When tin dioxide (P3_221, trigonal) is calculated with HSE06+D3(BJ), the calculated widest gap near the Fermi level is 3.481 eV and the calculated gap between filled and empty levels is 3.481 eV. Experimentally, SnO2 (rutile, P42/mnm) has a band gap of 3.8 eV (powder, UV-vis-NIR diffuse reflectance).
When zinc-blende ZnSe (F-43m, cubic) is calculated with r²SCAN+rVV10, the calculated band gap is 1.87 eV. In the lab, it shows a band gap of 2.67 eV (zincblende).